Reported measurements

Researchers measured CoO (rock salt, Fm-3m, Z = 4) and found that its volume of the conventional unit cell is 76.77 Å³, or 9.60 Å³ per atom.
Researchers measured K3ScMo3O12 (Pca21, 76 atoms per cell, diffraction) and found that its volume of the conventional unit cell is 1382 Å³, or 18.18 Å³ per atom.